Calculated properties

compound  space group  case  method  remark  result  experimental value
MnSnSe₃  P2₁/m, No. 11  -  r2SCAN+rVV10  -  modulus of the Mn atomic spin moment with SO coupling 4.07 Bohr magnetons  -
Rb2MoO4  C2/m  (20-1) surface  r2SCAN meta-GGA  -  surface energy σ 0.2 J m⁻²  -
LaPtGe₂  Cmcm, No. 63  -  mBEEF  -  E_form -1.1 eV atom⁻¹  -
(1 3 1̄)-oriented Zn₂GeAs₃ surface  Cc, No. 9  Zn₂Ge-terminated, with 3 As beneath  r2SCAN meta-GGA  -  electron work function 4.5 eV  -
RbYIn2F6  R3  -  DFT (PBEsol)  -  lowest zone-centre optic mode frequency (negative when imaginary) 39.96 cm-1; ⟨ε∞⟩ 2.854; zero-frequency electronic refractive index (directional average) 1.690; birefringence (ne − no) 0.011  -
film of Ti₅Si₃(101̄0) (P6₃/mcm) on Zr₃GeO₈(001) (I4̄2m)  -  -  r2SCAN+rVV10  -  minimum distance across the interface d_min 1.91 Å; interface dipole (ID) -0.42 eV  -
ErAgTe₂  P4̄2₁m, No. 113  -  r2SCAN+rVV10  -  average second-order on-site IFC of Ag atoms 37 N/m; average second-order on-site IFC of Er atoms 97 N/m; average second-order on-site IFC of Te atoms 97 N/m  -
C₁₀H₁₂CdN₁₀O₄S₂  P2₁/c, No. 14  -  HSE06 hybrid DFT  -  calculated band gap 5.0 eV  -
Rb₂PtBr₂F₄  I4/mmm, No. 139  -  r2SCAN meta-GGA  -  volume per atom 22 A^3/atom  -
BaNb₂O₆  Pbam, No. 55  holes  r2SCAN with spin–orbit coupling  -  largest ratio of power factor to scattering time at 300 K 15 ×10¹⁰ W/(m K² s); largest ratio of power factor to scattering time at 600 K 31 ×10¹⁰ W/(m K² s); largest ratio of power factor to scattering time at 900 K 43 ×10¹⁰ W/(m K² s)  -
LaSiP₃  P2₁/c, No. 14  at 300 K  r2SCAN meta-GGA  -  wavenumber below which vibrational modes carry 50% of the heat current 46 cm-1; wavenumber below which vibrational modes carry 90% of the heat current 132 cm-1  -
K2Au2SnS4  P-1  Au on K's site, site 2i at 0.21 0.19 0.58  r2SCAN+rVV10 with HSE06 band edges  -  (+/0) donor level above the valence band 0.14 eV; donor ionization energy (+/0) 2.52 eV; (0/2-) transition level above the valence band 1.87 eV; (0/2-) transition level below the conduction band 0.79 eV  -
Tl₂HgI₈  C2/m, No. 12  -  r2SCAN+rVV10  -  Hg 5d orbital occupancy per atom 10; occupied Hg 5d band centre relative to the VBM -6.18 eV; Tl 6s orbital occupancy per atom 1.3; occupied Tl 6s band centre relative to the VBM -6.31 eV; Tl 6p orbital occupancy per atom 1.6; I 5p orbital occupancy per atom 5.2  -
Na₂Pb₃USe₆  C2/m, No. 12  -  r2SCAN+rVV10  -  conduction-band effective mass 12.00 m_e  -
PbCl₄  I4̄2m, No. 121  at 4.5 GPa  HSE06+D3  -  calculated band gap 2.7 eV  -
InSbS  C2/m  Cl on S's site  r2SCAN+rVV10 with HSE06 band edges  further charges may be stable  E_ZPL (hole capture, initial charge -1) 0.98 eV; Franck-Condon shift dFC for capture of a hole by a center of charge -1 0.27 eV; average phonon energy for hole capture in charge state -1 18 meV; Huang–Rhys factor (lower bound) for hole capture in the -1 charge state 14.7; ΔEb (classical, nonradiative hole capture, q = -1) 0.46 eV; free-to-bound emission peak (radiative hole capture, initial q = -1) 0.71 eV  -
GaGeAsS  P3m1, No. 156  -  r2SCAN+rVV10  -  n-type DOS effective mass 0.99 m_e; CB effective density of states at 300 K 2.5e+19 cm⁻³; energy difference between the first and second conduction bands 0.58 eV; hole effective mass 0.40 m_e; mh* (DOS) 1.2 m_e; effective density of states at the valence band edge at 300 K 3.2e+19 cm⁻³  -
Zn₂NiSi  P6₃/mmc, No. 194  -  MACE-MPA-0 (machine-learned potential)  -  E_form -0.2 eV atom⁻¹  -
Rh2SnSb  Pmn21  -  r2SCAN meta-GGA  -  Rh 4d orbital occupancy per atom 8.5; Rh 4d-band center vs. EF (occupied states) -2.64 eV; Sn 5s orbital occupancy per atom 1.4; Sn 5s-band center vs. EF (occupied states) -7.71 eV; Sn 5p orbital occupancy per atom 2.5; Sn 5p-band center vs. EF (occupied states) -3.40 eV  -
SrSiTeO₆  P312, No. 149  holes  HSE06 with spin–orbit coupling  The holes are so heavy that they may hop rather than move in bands, which the calculation assumes  absolute Seebeck coefficient S(T = 600 K) at doping level N = 1e+18 cm⁻³ 889 uV/K; absolute Seebeck coefficient S(T = 600 K) at doping level N = 1e+19 cm⁻³ 691 uV/K; absolute Seebeck coefficient S(T = 600 K) at doping level N = 1e+20 cm⁻³ 492 uV/K; absolute Seebeck coefficient S(T = 600 K) at doping level N = 1e+21 cm⁻³ 294 uV/K  -
glassy Se₀.₇₂Ge₀.₂₃Ga₀.₀₅  -  -  r2SCAN+rVV10  a learned potential made the glass  average Born dynamical charge of gallium 2.35 e; average Born dynamical charge of germanium 2.38 e; average Born dynamical charge of selenium -0.92 e  -
Ca₅Ti₂N₆  C2/c, No. 15  -  r2SCAN with spin–orbit coupling  -  SOC-induced valence-band spin splitting 0.00 meV; coefficient α of the SOC-induced valence-band spin splitting 0.00 eV Å; conduction band spin-splitting energy 0.00 meV; spin-splitting parameter α of the conduction band 0.00 eV Å  -
LaCoNi₄  Cmmm, No. 65  -  r2SCAN meta-GGA  -  μ0M 0.44 T  -
Fe3GaAl2  P4/mmm  -  DFT (PBEsol)  -  volume per atom 12 A^3/atom  -
Nb₂VFe  P4/mmm, No. 123  -  r2SCAN meta-GGA  -  dNN(Nb–Fe) 2.68 Å; dNN(Nb–V) 2.71 Å  -
m-HfO₂  -  substitutional zirconium on the hafnium site adjacent to substitutional scandium on the hafnium site (Zr(Hf)–Sc(Hf))  r2SCAN meta-GGA  -  energy of the lowest-lying structure found with net charge -1 and pair distance 4.54 Å, referenced to the closest pair 0.01 eV  -
Ge₄SiC  P3m1, No. 156  at 5 GPa  r2SCAN meta-GGA  -  calculated band gap 0.0 eV  -
ScInCrCl6  C2  -  r2SCAN with spin–orbit coupling  -  magnetic anisotropy constant K 0.23 MJ/m³; magnetic anisotropy energy (MAE) 0.36 meV per magnetic atom; magnetization due to electron spin 0.19 T  -
PtSe₂(0001) (P3̄m1)/CdP₂(100) (Pna2₁) stack  -  -  r2SCAN+rVV10 with HSE06 band edges  this method failed a lab check: a barrier's change between two metals on one substrate  barrier height ΦBn 1.67 eV; barrier height ΦBp 0.44 eV  -
Mg₂Pd₉Sb  P4/mmm, No. 123  -  r2SCAN meta-GGA  -  bulk modulus B0 149 GPa  -
TlCaF₅  C2/c, No. 15  -  r2SCAN meta-GGA  -  E_above_hull 63 meV/atom; cohesive energy per atom 4.13 eV atom⁻¹; ρ_calc 4.78 g/cm³; formation enthalpy with spin-orbit coupling -2.883 eV atom⁻¹  -
Ba₂WO₅  Pnma, No. 62  +2.4% uniaxial strain along [100]  RS-DDH  -  calculated band gap 5.0 eV  unstrained Ba2WO5 (Pnma): band gap = 3.9 eV (powder, UV-vis diffuse reflectance)